Calculated properties

MACE-MPA-0+D3(BJ) (machine-learned potential) run on B₂PSb [R3m, no. 160], (0001) in-plane biaxial strain of +2% finished: average volume per atom = 15.1 A^3/atom
PBE+D3(BJ) run on CdZnS₂ [P4̄m2, no. 115] finished: average volume per atom = 22.5 A^3/atom
DFT (r2SCAN) run on MgTi₄C₂S [P6̄m2, no. 187] finished: average volume per atom = 14.0 A^3/atom
PET-OMat-S (machine-learned potential) run on SrGaSiH [P3m1], +1.2% biaxial strain in the (0001) plane finished: average volume per atom = 19.3 A^3/atom; vs lab value: unstrained SrGaSiH (P3m1): volume 19.00 Å³/atom (diffraction)
DFT (PBEsol) run on ZrGeTe [P4/nmm, no. 129] finished: average volume per atom = 21.1 A^3/atom; vs lab value: volume 21.42 Å³/atom (diffraction)
r²SCAN+rVV10 run on TaMoSe4 [Pm] finished: average volume per atom = 21.2 A^3/atom
DFT (r2SCAN) run on GaNbTe [I4/mmm, no. 139] finished: average volume per atom = 22.3 A^3/atom
PET-OMat-S+D3(BJ) (machine-learned potential) run on CdHgSb2S4Cl2 [Pmn21] finished: average volume per atom = 23.2 A^3/atom
DFT (r2SCAN) run on WReFe₂B₂ [Pmn2₁, no. 31] finished: average volume per atom = 10.4 A^3/atom
DFT (r2SCAN) run on MgPaF₆ [I4/m, no. 87] finished: average volume per atom = 17.9 A^3/atom
r²SCAN+U run on LiNiVF₆ [P4₂nm, no. 102] finished: average volume per atom = 10.9 A^3/atom
DFT (r2SCAN) run on LiScZrO₄ [P2₁, no. 4] finished: average volume per atom = 11.9 A^3/atom
r²SCAN+U+rVV10 run on KCoCl3 [Pnma] finished: average volume per atom = 22.6 A^3/atom
DFT (r2SCAN) run on L12 Pd₃Sn finished: average volume per atom = 16.0 A^3/atom; vs lab value: volume 15.61 Å³/atom (diffraction)
hybrid DFT (HSE06) run on TlHgO₂Cl [C2/m, no. 12] finished: average volume per atom = 19.5 A^3/atom
DFT (PBEsol) run on Ca₃PbSe₄ [Pm3̄m, no. 221] finished: average volume per atom = 26.2 A^3/atom